Simulation summary

Compound; Symmetry; System; measured; Theory; Result
PbCaO2; Pnma; at 8 GPa; -; DFT-PBEsol; "softest optical mode frequency at q = 0 (negative if unstable) 31.48 cm⁻¹; orientationally averaged electronic relative permittivity εr,∞ 6.101; directionally averaged long-wavelength refractive index 2.470"
Sc₂Se; #129; -; -; DFT-PBEsol; softest optical mode frequency at q = 0 (negative if unstable) 91.57 cm⁻¹
Ga₂Au₂Ba; #139; under uniaxial strain of +2.25% in the [001] direction, other dimensions fixed; -; HSE12; softest optical mode frequency at q = 0 (negative if unstable) 53.50 cm⁻¹
ZnCuTiGe; #47; -; -; DFT-r2SCAN; softest optical mode frequency at q = 0 (negative if unstable) 125.1 cm⁻¹
In7As3Sb4; R3m; -; -; DFT-PBEsol; "softest optical mode frequency at q = 0 (negative if unstable) 20.67 cm⁻¹; mean phonon thermal conductivity κph at a temperature of 300 K 7.814 W/(m·K); phonon thermal conductivity κph in the plane normal to c at 300 K 8.242 W/(m·K); c-axis lattice thermal conductivity at 300 K 6.959 W/(m·K); mean κ_lat of the monoisotopic crystal at T = 300 K 7.839 W/(m·K)"
Al₃Sc₅N₈; #71; -; -; DFT-PBEsol; softest optical mode frequency at q = 0 (negative if unstable) 122.8 cm⁻¹
GaPSe₄; #112; under an applied pressure of 1.5 GPa; -; rVV10; softest optical mode frequency at q = 0 (negative if unstable) 46.75 cm⁻¹
In₂Ge₂Te₇; #227; -; -; DFT-PBEsol; softest optical mode frequency at q = 0 (negative if unstable) -43.95 cm⁻¹
AlV₂C; #160; -; AlV2C (P63/mmc): resistivity = 26 μΩ cm (295 K), resistivity = 25 μΩ cm (300 K); DFT-PBEsol; "softest optical mode frequency at q = 0 (negative if unstable) 187.0 cm⁻¹; phonon resistivity ρph perpendicular to c at T = 300 K 12.04 μΩ·cm; ρph(300 K) along c 55.63 μΩ·cm; e-ph coupling constant 0.273; 300 K electron mean free path 8.078 nm"
PbSr3S4; P4/mmm; -; -; DFT-r2SCAN; softest optical mode frequency at q = 0 (negative if unstable) 15.30 cm⁻¹
Sn₃Ni₃Au; #8; -; -; PET-OMat-S (machine-learned potential); softest optical mode frequency at q = 0 (negative if unstable) 67.91 cm⁻¹
In₂CuAg; #38; -; -; DFT-PBEsol; softest optical mode frequency at q = 0 (negative if unstable) 64.33 cm⁻¹
Ni₂MgSb; #225; -; -; PET-OMat-S (machine-learned potential); softest optical mode frequency at q = 0 (negative if unstable) 101.2 cm⁻¹
AlGa₂AsSb₂; #156; -; -; DFT-r2SCAN; "softest optical mode frequency at q = 0 (negative if unstable) 46.20 cm⁻¹; mean phonon thermal conductivity κph at a temperature of 300 K 20.96 W/(m·K); phonon thermal conductivity κph in the plane normal to c at 300 K 22.30 W/(m·K); c-axis lattice thermal conductivity at 300 K 18.29 W/(m·K); mean κ_lat of the monoisotopic crystal at T = 300 K 21.35 W/(m·K)"
YClBr₂; #12; +2.25% equibiaxial strain in (001); -; r2SCAN+D3(BJ); softest optical mode frequency at q = 0 (negative if unstable) 39.39 cm⁻¹
InGa2AsSb2; P3m1; -3% biaxial strain in the (10-10) plane; -; DFT-HSE06; softest optical mode frequency at q = 0 (negative if unstable) 33.33 cm⁻¹